At the PBEsol+DMFT level, Ta$_{3}$VC$_{4}$ in Pm-3m shows an electronic heat capacity coefficient γ of 9.696 mJ/(mol K²).
According to DFT (r2SCAN), Y$_{4}$Ni$_{2}$Zn$_{3}$ in P2/m has an energy above hull of 28 meV/atom, a cohesive energy of 3.74 eV/atom, a states at Fermi level of 0.63 per eV per atom, an unenhanced Sommerfeld coefficient of 13.32 mJ/(mol K²) and a density of 6.01 g/cm³.
At the r²SCAN, harmonic, at constant volume level, LiMnHfSe$_{4}$ in Imma shows a harmonic heat capacity at 298 K by r2SCAN of 163.8 J/(mol K).
At the DFT (r2SCAN) level, CoCrS3 in P21/m shows a vibrational entropy (50 K) of 5.0 J/(mol K), a vibrational entropy (100 K) of 24.0 J/(mol K), a vibrational entropy (200 K) of 73.5 J/(mol K), a vibrational entropy (298 K) of 114.0 J/(mol K), a vibrational entropy (600 K) of 194.5 J/(mol K) and a vibrational entropy (1000 K) of 257.0 J/(mol K).
According to r²SCAN, harmonic, at constant volume, MgCN2 in R-3m has a harmonic heat capacity at 298 K by r2SCAN of 63.6 J/(mol K).
At the DFT (r2SCAN) level, EuPt2As2 in P4/nmm shows an energy above hull of 70 meV/atom, a cohesive energy of 4.74 eV/atom, a states at Fermi level of 0.73 per eV per atom, an unenhanced Sommerfeld coefficient of 8.60 mJ/(mol K²), a density of 11.75 g/cm³ and a formation energy with spin-orbit coupling of -0.864 eV/atom.
At the PBEsol+DMFT level, NiBiTe in P3m1 shows an electronic heat capacity coefficient γ of 3.090 mJ/(mol K²).
According to DFT (r2SCAN), Ti2Pd3Cu2 in C2/m has an energy above hull of 50 meV/atom, a cohesive energy of 4.66 eV/atom, a states at Fermi level of 0.53 per eV per atom, an unenhanced Sommerfeld coefficient of 8.75 mJ/(mol K²) and a density of 9.11 g/cm³.
At the DFT (r2SCAN) level, hexagonal close-packed Mg shows an electron phonon coupling lambda of 0.23, a three lowest branches share of lambda of 38 %, a superconducting temperature of 0.00 K, a superconducting temperature anisotropic of 0.00 K, a Sommerfeld coefficient with phonon enhancement of 1.1 mJ/(K² mol of formula units) and a states of both spins at Fermi level of 0.38 per eV per atom. As measured, it has an electron–phonon coupling constant of 0.35 (empirical, from tunnelling, Tc and specific heat) and a Sommerfeld coefficient of 1.3 mJ/(mol K²) (from the heat capacity).
At the DFT (r2SCAN) level, MoSi in P4/nmm shows an energy above hull of 57 meV/atom, a cohesive energy of 5.52 eV/atom, a states at Fermi level of 0.30 per eV per atom, an unenhanced Sommerfeld coefficient of 1.42 mJ/(mol K²) and a density of 7.40 g/cm³.
According to r²SCAN+rVV10, SnTeSe4 in C2/m has an isochoric heat capacity (50 K) of 63.6 J/(mol K), an isochoric heat capacity (100 K) of 113.4 J/(mol K), an isochoric heat capacity (200 K) of 138.6 J/(mol K), an isochoric heat capacity (298 K) of 144.6 J/(mol K), an isochoric heat capacity (600 K) of 148.2 J/(mol K) and an isochoric heat capacity (1000 K) of 149.4 J/(mol K).
At the DFT (r2SCAN) level, Sr$_{4}$RhH$_{7}$ in C2/m shows an energy above hull of 59 meV/atom, a cohesive energy of 2.98 eV/atom, a states at Fermi level of 0.17 per eV per atom, an unenhanced Sommerfeld coefficient of 4.9 mJ/(mol K²) and a density of 3.72 g/cm³.
At the r²SCAN+rVV10 level, monoclinic GeP in C2/m shows a vibrational entropy (50 K) of 5.0 J/(mol K), a vibrational entropy (100 K) of 15.8 J/(mol K), a vibrational entropy (200 K) of 37.0 J/(mol K), a vibrational entropy (298 K) of 53.4 J/(mol K), a vibrational entropy (600 K) of 86.0 J/(mol K) and a vibrational entropy (1000 K) of 110.8 J/(mol K). Measurements on it find a standard entropy of 14.6 cal/(mol K) (298 K).
At the PBEsol+DMFT level, Sc4PdNi3 in R-3m shows an electronic heat capacity coefficient γ of 14.592 mJ/(mol K²).
According to DFT (r2SCAN), MoPt12In3 in P4/mmm has an energy above hull of 0.0 meV/atom, a cohesive energy of 5.47 eV/atom, a states at Fermi level of 0.55 per eV per atom, an unenhanced Sommerfeld coefficient of 20.6 mJ/(mol K²), a density of 18.1 g/cm³ and a formation energy with spin-orbit coupling of -0.383 eV/atom.
According to DFT (r2SCAN), Ni$_{2}$Pt$_{3}$Cu$_{3}$ in Immm has an energy above hull of 42 meV/atom, a cohesive energy of 4.86 eV/atom, a states at Fermi level of 0.71 per eV per atom, an unenhanced Sommerfeld coefficient of 13.44 mJ/(mol K²), a density of 14.47 g/cm³ and a formation energy with spin-orbit coupling of -0.098 eV/atom.
According to r²SCAN+rVV10, amorphous Al54Ba25Si16Sr5 oxide (remark: a learned potential made the glass) has a vibrational entropy at 300 K of 2.25 k_B per atom and a zero-point energy of 81.3 meV/atom.
At the DFT (r2SCAN) level, Au$_{4}$GaAl in P4/mmm shows an energy above hull of 59 meV/atom, a cohesive energy of 3.54 eV/atom, a states at Fermi level of 0.26 per eV per atom, an unenhanced Sommerfeld coefficient of 3.66 mJ/(mol K²), a density of 14.6 g/cm³ and a formation energy with spin-orbit coupling of -0.197 eV/atom.
According to DFT (r2SCAN), EuZn$_{2}$Si$_{2}$O$_{7}$ in Cmcm has an energy above hull of 11 meV/atom, a cohesive energy of 5.51 eV/atom, a states at Fermi level of 0.08 per eV per atom, an unenhanced Sommerfeld coefficient of 2.2 mJ/(mol K²) and a density of 4.68 g/cm³.
At the DFT (r2SCAN) level, PrNi2B2C in I4/mmm shows an energy above hull of 0.0 meV/atom, a states at Fermi level of 0.35 per eV per atom, an unenhanced Sommerfeld coefficient of 4.98 mJ/(mol K²) and a density of 7.08 g/cm³.
At the DFT (r2SCAN) level, Nb6PtSn in Pm-3 shows an energy above hull of 41 meV/atom, a cohesive energy of 6.24 eV/atom, a states at Fermi level of 1.33 per eV per atom, an unenhanced Sommerfeld coefficient of 25.04 mJ/(mol K²), a density of 10.08 g/cm³ and a formation energy with spin-orbit coupling of -0.307 eV/atom.
At the DFT (r2SCAN) level, Mg2Ag2Au in C2/m shows an energy above hull of 49 meV/atom, a cohesive energy of 2.82 eV/atom, a states at Fermi level of 0.27 per eV per atom, an unenhanced Sommerfeld coefficient of 3.15 mJ/(mol K²), a density of 8.69 g/cm³ and a formation energy with spin-orbit coupling of -0.304 eV/atom.
At the r²SCAN, harmonic level, SrCaN$_{2}$ in C2/m shows a ratio of the lowest phonon gap's upper edge to its lower (1 if there is no gap) by r2SCAN of 3.09, a zero-point energy by r2SCAN of 53.8 meV per atom and a vibrational entropy at 298 K by r2SCAN of 100.0 J/(mol K).
According to PBEsol+DMFT, the (110) facet of RuIr$_{4}$Co$_{3}$ in P4/mmm (3.7 Å film) has an electronic heat capacity coefficient γ of 106.24 mJ/(mol K²).
According to PBEsol+DMFT, RuCo6 in C2/m (-0.5% biaxial strain in the (100) plane) has an electronic heat capacity coefficient γ of 59.241 mJ/(mol K²).
At the PET-OMat, harmonic, at constant volume, on a structure that the potential relaxed and DFT didn't level, CaSc2Ni in Pmc21 shows a harmonic heat capacity at 298 K by a learned potential of 95.2 J/(mol K).
According to PET-MAD, harmonic, at constant volume, on a structure that the potential relaxed and DFT didn't, Ca$_{4}$P$_{2}$Se in I-42d has a harmonic heat capacity at 298 K by a learned potential of 163.1 J/(mol K).
According to DFT (r2SCAN), Nb$_{2}$Co$_{2}$InSb in I-42d has an isochoric heat capacity (50 K) of 28.8 J/(mol K), an isochoric heat capacity (100 K) of 82.8 J/(mol K), an isochoric heat capacity (200 K) of 126.0 J/(mol K), an isochoric heat capacity (298 K) of 138.6 J/(mol K), an isochoric heat capacity (600 K) of 147.0 J/(mol K) and an isochoric heat capacity (1000 K) of 148.8 J/(mol K).
At the DFT (r2SCAN) level, LaCu$_{2}$Zn in P6$_{3}$/mmc shows an energy above hull of 17 meV/atom, a cohesive energy of 3.53 eV/atom, a states at Fermi level of 0.64 per eV per atom, an unenhanced Sommerfeld coefficient of 6.08 mJ/(mol K²) and a density of 7.14 g/cm³.
At the r²SCAN+rVV10 level, amorphous Ge–Te–Se (46 at.% Ge, 5 at.% Te and 49 at.% Se) (remark: a learned potential made the glass) shows a vibrational entropy at 300 K of 4.88 k_B per atom and a zero-point energy of 26.0 meV/atom.
At the DFT (r2SCAN) level, Sc$_{2}$Zn$_{16}$In in R3m shows an energy above hull of 14 meV/atom, a cohesive energy of 1.99 eV/atom, a states at Fermi level of 0.20 per eV per atom, an unenhanced Sommerfeld coefficient of 8.9 mJ/(mol K²) and a density of 7.12 g/cm³.
At the PBEsol+DMFT level, CaRh$_{2}$GaSi in I4mm shows an electronic heat capacity coefficient γ of 4.665 mJ/(mol K²).